Calculated properties

formula  symmetry  case  theory  mean atomic volume [Å³/atom]  experimental value
RbBrF  I4/mmm  -  r2SCAN  26.7  -
Zr<sub>5</sub>WZn<sub>2</sub>  I4/mmm  -  r2SCAN  19.5  -
HfCoRhIn  F-43m  -  r2SCAN  16.1  -
C<sub>18</sub>H<sub>18</sub>ClN<sub>3</sub>O<sub>4</sub>  P1  -  r2SCAN+rVV10  9.5  volume = 9.96 Å³/atom (120 K, diffraction)
Hg<sub>4</sub>BeSe<sub>5</sub>  I-4  -  r2SCANh  26.2  -
YCO<sub>3</sub>F  P-62m  -  r2SCAN+D3(BJ)-ATM  10.7  -
Pt5Se9Te  Cm  -1.2% uniaxial strain along [001]  rev-vdW-DF2  21.0  -
BaMg<sub>30</sub>CrO<sub>32</sub>  P4/mmm  -  r2SCAN+U  9.8  -
AgPuBr<sub>6</sub>  C2/m  -  r2SCAN+rVV10  31.0  -
Hf<sub>2</sub>Ni<sub>3</sub>Zn  P4mm  -  r2SCAN  14.5  -
BaLaAgS<sub>3</sub>  Pnma  -  r2SCAN+rVV10  24.9  -
WIr5Pd2  Fmmm  -  MACE-MPA-0 (machine-learned potential)  14.7  -
Sc<sub>4</sub>Zr<sub>2</sub>C<sub>5</sub>  C2/m  -  r2SCAN  14.6  -
Na3PuO4(OH)2  Fdd2  -  r2SCAN+U  12.5  -
K<sub>4</sub>AuHI<sub>2</sub>  P2/m  -  r2SCAN+rVV10  36.6  -
Y<sub>2</sub>CrMnSi<sub>2</sub>C  Cm  -  r2SCAN  16.5  -
Mo<sub>2</sub>Au  I4/mmm  5 GPa  r2SCAN  15.8  -
Ca<sub>2</sub>DyUO<sub>6</sub>  R3  -  r2SCAN+U  14.7  -
HfTaNb<sub>2</sub>C<sub>3</sub>N  P4/mmm  -  r2SCAN  11.3  -
BaSeP2O8  C2/m  -1.5% biaxial strain in the (001) plane  PBEsol  13.6  -
Ge<sub>5</sub>Si<sub>2</sub>C  Cmm2  -  HSE06  18.8  -
scheelite-type SrWO<sub>4</sub>  -  -  r2SCAN+rVV10  14.4  -
NdAgO<sub>2</sub>  R-3m  -  r2SCAN  18.5  -
HfPdAuGa  F-43m  -  r2SCAN  17.0  -